- Ca₂VRh₃ (R-3m): SevenNet-0 (machine-learned potential) G_VRH 26.62 GPa, isotropic Young's modulus in the Voigt–Reuss–Hill (VRH) scheme 74.04 GPa, stiffness matrix element C11 151.0 GPa, stiffness matrix element C12 83.73 GPa, stiffness matrix element C13 91.62 GPa, stiffness matrix element C33 193.0 GPa
- Mn2RhO6 (P-31m): HSE calculated monolayer band gap 1.60 eV
- PdNiSn₄ (P2₁/c), (010) surface, d_slab = 3.5 Å: r²SCAN density of states within about 0.2 eV of the Fermi energy 0.698 states/eV per atom
- AgCuInGaTe₄ (I-4): HSE06+SOC intrinsic electron or hole concentration at 600 K 1.3e+15 cm⁻³, intrinsic electron or hole concentration at 900 K 5.5e+16 cm⁻³
- spinel CdFe2O4 (Fd-3m): HSE high-frequency relative permittivity 4.90, refractive index n 2.21, birefringence magnitude 0.000, sub-gap reflectivity R 0.143, electronic dipole polarizability 11.2 Å³ per formula unit [lab value: refractive index 2.39 (at 589 nm)]
- ScTiSbO₆ (P-31c), Sb antisite on the Ti site (Sb(Ti)): DD-RSH-CAM (remark: further charges may be stable) ε(1+/0) − E_v 4.21 eV
- Rh₉Ir₂Cu (P4/mmm): r²SCAN unscreened Drude plasma frequency ħω_p 5.78 eV, lowest unscreened intraband plasma energy over electric-field directions 4.17 eV, first (lowest) plasmon energy 8.97 eV, plasmonic quality factor −ε_1/ε_2 at 633 nm 1.0, total solar absorptance of an opaque surface 18 %, T_lum (film thickness 10 nm) 10 %
- ordered Hg₀.₅Cd₀.₅Te (I-42d): r²SCAN+rVV10 V/N 34.7 Å³/atom
- KSmP₄O₁₂ (C2/c): r²SCAN wavenumber ν̃ of the most intense IR line 986 cm^-1, integrated IR intensity (strongest peak) 2117 km/mol, total integrated IR intensity 12924 km/mol, highest polar longitudinal optical phonon frequency 1353 cm^-1
- AcHTe (P-6m2): r²SCAN+rVV10 shifted to the HSE06 gap ordinary-ray index of refraction at a wavelength of 589 nm 2.87, refractive index at 589 nm for light polarized along c 2.96
- YScPd₂Ga₂ (P-3m1): r²SCAN zz component of the Pd electric-field-gradient tensor in its principal axis system 13.1 ×10²¹ V/m², Pd quadrupolar asymmetry parameter η_Q 0.00, unsigned quadrupole coupling constant (QCC) of Pd 210 MHz, highest zero-field quadrupole resonance frequency of the Pd nuclei 62.9 MHz, zz component of the Ga electric-field-gradient tensor in its principal axis system 13.5 ×10²¹ V/m², Ga quadrupolar asymmetry parameter η_Q 0.00
- SrMgAl4 (P6/mmm): SCAN V/N 22.2 Å³/atom
- NdCr2Si2 (I4/mmm): r²SCAN R at λ = 450 nm 45 %, R at λ = 550 nm 51 %, R at λ = 633 nm 51 %, R at λ = 650 nm 49 %
- Mg₂BeHgZn₂S₆ (C2): PET-OMAD-S (machine-learned potential) V/N 20.1 Å³/atom
- Hf₅Sn₃N (P6₃/mcm): r²SCAN color coordinate L* 74, color coordinate a* 1, b* value 1, C* (CIELAB color) 2
- K₂PdCl₄ (P4/mmm): r²SCAN+rVV10 energy above the convex hull 0.0 meV per atom, E_coh 3.31 eV/atom, theoretical density 2.76 g cm⁻³ [lab value: density 2.67 g/cm³ (298 K)]
- Al₄B₆O₁₅ (R3): r²SCAN maximum phonon wavenumber 1500 cm^-1, maximum ω_LO(Γ) 1500 cm^-1, mean phonon frequency 636 cm^-1, Θ_D from the first moment of the phonon DOS 1219 K, maximum phonon gap 170 cm^-1, phonon zero-point energy E_ZP 118.2 meV per atom
- BaYCuSeS2 (Cmcm): r²SCAN high-frequency relative permittivity 6.10, ionic contribution to the dielectric constant 8.70, refractive index n 2.47, birefringence magnitude 0.176, sub-gap reflectivity R 0.180, electronic dipole polarizability 22.1 Å³ per formula unit
- Pb3MgS4 (P4/mmm), +2% biaxial strain in the (001) plane: HSE calculated lowest direct bandgap 0.894 eV, direction-averaged hole mass m_h (harmonic mean) 0.154 m0, elastic strain energy 8.123 meV per atom, average in-plane normal stress (+ tensile, − compressive) 2.551 GPa
- scheelite-type NaReO₄: r²SCAN energy above the convex hull 0.0 meV per atom, E_coh 5.31 eV/atom, theoretical density 5.49 g cm⁻³, heat of formation with spin-orbit effects included -1.971 eV/atom [lab value: density 5.39 g/cm³ (298 K), formation enthalpy -1057.1 kJ/mol, or -1.826 eV/atom (298 K)]
- Zn₂MnS₃ (Cc): r²SCAN bulk modulus 72 GPa
- Nb3NiSi3 (C2/m): GGA-PBEsol bulk modulus 209 GPa
- MoInO₄ (Cmmm): GGA-PBEsol ΔE_f -1.82 eV/atom
- Sr₃Pd₄Al₂ (C2/m): r²SCAN color coordinate L* 80, color coordinate a* 4, b* value 12, C* (CIELAB color) 13
- Li₂ScInS₄ (P2/m): r²SCAN energy above the convex hull 38 meV per atom, E_coh 4.22 eV/atom, theoretical density 3.40 g cm⁻³
- B1 ScSe: r²SCAN Sc root mean square displacement (1D RMSD) at 0 K 0.055 Å, Se root mean square displacement (1D RMSD) at 0 K 0.041 Å
- CeRhSi₃ (I4mm): r²SCAN maximum ρλ over the transport axes 29.4 ×10⁻¹⁶ Ω m²
- SrRhSb (Pnma): r²SCAN rhodium 4d occupation number per atom 8.7, band center ε_4d − E_F of occupied Rh states -2.00 eV, antimony 5s occupation number per atom 1.6, band center ε_5s − E_F of occupied Sb states -9.70 eV, antimony 5p occupation number per atom 3.9, band center ε_5p − E_F of occupied Sb states -3.09 eV
- CaTiNi₂ (P4/mmm): r²SCAN ε″ (interband, 0.5 eV) 40, ε″ (interband, 0.75 eV) 66, ε″ (interband, 1 eV) 36, ε″ (interband, 1.25 eV) 20, ε″ (interband, 1.5 eV) 15, ε″ (interband, 2 eV) 20
- antifluorite Li₂O: HSE06+D3 stiffness matrix element C33 242 GPa, stiffness matrix element C44 77.8 GPa, stiffness matrix element C66 77.8 GPa [lab value: C44 59 GPa (300 K, inelastic neutron scattering)]
- FeNi₂Pt₆ (Fmmm): r²SCAN J_s 0.67 T, Fermi-level spin polarization -35 %
- RbTc₂F₁₁ (Ibam): r²SCAN zz component of the Rb electric-field-gradient tensor in its principal axis system 2.67 ×10²¹ V/m², Rb quadrupolar asymmetry parameter η_Q 0.80, unsigned quadrupole coupling constant (QCC) of Rb 8.61 MHz, highest zero-field quadrupole resonance frequency of the Rb nuclei 4.75 MHz, zz component of the Tc electric-field-gradient tensor in its principal axis system -8.77 ×10²¹ V/m², Tc quadrupolar asymmetry parameter η_Q 0.04